Formula & Space group & System & Method & Remark & Result & expt. \\
\hline
LiMnPt2 & Fm-3m & - & MS-B86bl & not the ground state & magnetic moment per atom 1.11 μB per atom & - \\
Ga2MoZr2 & P4/mbm & - & DFT (r2SCAN) & - & mean interband ε″ (800–2500 nm) 27 & - \\
LaPt3Si & I4mm & - & DFT (r2SCAN) & - & electronic density of states N(E_F) with SO coupling 0.59 per eV per atom; spin-orbit-corrected cohesive energy E_coh 5.92 eV atom⁻¹ & - \\
ZnIn2TeSe3 & P1 & F on Se's site, site 1a at 0.65 0.62 0.75 & r2SCAN+rVV10 with HSE06 band edges & - & transition level ε(+1/-1) measured from the VBM 1.02 eV; transition level ε(+1/-1) measured down from the CBM 0.63 eV & - \\
NiO6PoPt & P42nm & - & r2SCAN+U & - & electric field gradient (EFG) V_zz at nickel nuclei -0.72 ×10²¹ V/m²; Ni quadrupolar asymmetry parameter η_Q 0.72; magnitude of e²qQ/h at the Ni site 2.82 MHz; highest zero-field quadrupole resonance frequency of the Ni nuclei 1.52 MHz; electric field gradient (EFG) V_zz at polonium nuclei 9.10 ×10²¹ V/m²; Po quadrupolar asymmetry parameter η_Q 0.61 & - \\
Ag2F12Hf3O & R-3m & - & DFT (r2SCAN) & - & elastic shear modulus 39.2 GPa; elastic modulus 102 GPa; lateral contraction ratio ν 0.30; mass per unit volume 7.33 g/cm3; bulk modulus B 75.4 GPa; universal anisotropy 1.1 & - \\
kesterite silver zinc tin sulfide & - & - & DFT (r2SCAN) & doubtful & average electronic part of the relative permittivity 6.764; n_avg (long-wavelength limit, mean over directions) 2.601 & - \\
Ba2Bi2O7 & Imma & Mn_Bi defect, site 4b at 0 0 0.5 & hybrid DFT (HSE06) & further charges may be stable & transition level ε(+2/+1) measured from the VBM 0.61 eV; transition level ε(+2/+1) measured down from the CBM 0.82 eV; transition level ε(+1/0) measured from the VBM 0.98 eV; transition level ε(+1/0) measured down from the CBM 0.46 eV & - \\
nickel metaphosphate & C2/c & - & hybrid DFT (HSE06) & - & computed smallest valence-to-conduction band separation at the same k-point 5.97 eV & - \\
Ba4BiInO8 & Cmmm & neutral V_In defect, In-rich & DFT (r2SCAN) & - & unrelaxed defect formation energy 8.91 eV; net moment change 1 μ_B & - \\
MnNi2 & I41/amd & - & DFT (r2SCAN) & - & N_3d(E_F) of Mn in states/(eV·Mn atom) 0.23; N_3d(E_F) of Ni in states/(eV·Ni atom) 0.51 & - \\
Fm-3m LiF(100) on P-4m2 InGaAs2(001) [zincblende (100)], fit 3 & - & - & r2SCAN+rVV10 & - & work of interfacial separation 0.338 J/m^2; minimum interfacial distance 2.23 angstrom; interface dipole potential step ΔV -1.35 eV & - \\
zincblende magnesium selenide & - & - & r2SCANh & - & magnetic moment per atom 0.00 μB per atom & - \\
O12WY6 & R-3 & C_O defect, site 18f at 0.04 0.18 0.89 & r2SCAN with HSE06 band edges & further charges may be stable & luminescence band width at 300 K for capture of a hole by the defect with charge -2 0.61 eV & - \\
Cd3Cl8Cs2 & C2/m & - & r2SCAN + spin-orbit coupling & - & VB spin splitting 0.00 meV; valence-band spin-splitting constant 0.00 eV Å; spin splitting of the conduction band 0.00 meV; k-linear conduction-band spin-splitting coefficient 0.00 eV Å & - \\
CaC2O2N2 & R3c & - & DFT (r2SCAN) & - & band center of the strongest IR absorption 1512 cm^-1; intensity of the strongest IR band 1318 km/mol; sum of IR intensities 5285 km/mol; highest infrared-active longitudinal optical mode frequency 1613 cm^-1 & - \\
AuRu2Y3(110) surface & P4/mmm & 9.6 Å film & hybrid DFT (HSE06) & - & work function 3.45 eV & - \\
Ag2KS3Sb & P-1 & - & hybrid DFT (HSE06) & - & computed bandgap energy 2.60 eV & - \\
CsGaTe3Yb & Cmcm & - & r2SCAN+rVV10 & - & site-resolved magnetic moment (Yb) 0.21 μ_B & - \\
NiMnSb(110)/ScAlN2(010) [wurtzite (10-10)] stack & - & - & r2SCAN+rVV10 & - & minimum interfacial distance 1.98 angstrom; interface dipole potential step ΔV 1.78 eV & - \\
Ca2CrO6Ti & P21/c & - & r2SCAN+U shifted to the HSE06 gap & - & zero-frequency electronic refractive index 2.37; high-frequency dielectric constant ε_∞ 5.63; 589 nm refractive index 2.69; long-wavelength birefringence 0.157; Δn at 589 nm 0.320; direct absorption onset at α = 1 μm⁻¹ 2.37 eV & - \\
HOV & F-43m & - & DFT (r2SCAN) & - & spontaneous magnetization 0.94 T & - \\
AgIn2La8 & Immm & - & DFT (r2SCAN) & - & g(E_F) 1.07 per eV per atom & - \\
Cl2NbS2 & C2/m & - & r2SCAN+rVV10 & - & average volume per atom 21.6 Å³/atom & volume = 21.75 Å³/atom (diffraction) \\
OSb2SrTi2 & P4/mmm & - & DFT (r2SCAN) & - & computed bandgap energy 0.00 eV & - \\
MgGe0.75Si0.25As2 & I-42d & random substitutional alloy & hybrid DFT (HSE06) & - & computed E_g^SOC 1.65 eV & - \\
As2Ba3P & P-62m & - & r2SCAN and r2SCAN+rVV10 & - & largest linear electro-optic coefficient 0.01 pm/V; maximum n³r 0.19 pm/V; largest electro-optic n³r normalised to the permittivity along the field 0.02 pm/V & - \\
In3Mg3Zn & Cmmm & - & DFT (r2SCAN) & - & mean Mg Bader volume 7.6 Å^3; mean Zn Bader volume 30.1 Å^3; mean In Bader volume 34.2 Å^3 & - \\
CuGa2Rh4Y & P4/mmm & Cd_Ga defect (14-fold site), 1 in 8 & hybrid DFT (HSE06) & doubtful: it includes the strain energy of another functional's geometry & substitutional energy 1.42 eV & - \\
La4NBrCl4 & C2/m & - & r2SCAN+rVV10 & - & average volume per atom 27.4 Å³/atom & - \\
C30H26Cu3N4O10 & P-1 & - & r2SCAN+rVV10 & - & computed smallest valence-to-conduction band separation at the same k-point 0.86 eV & - \\
mercury(I) fluoride & I4/mmm & at 1.5 GPa & HSE06+D3 & - & computed direct band gap 3.607 eV & - \\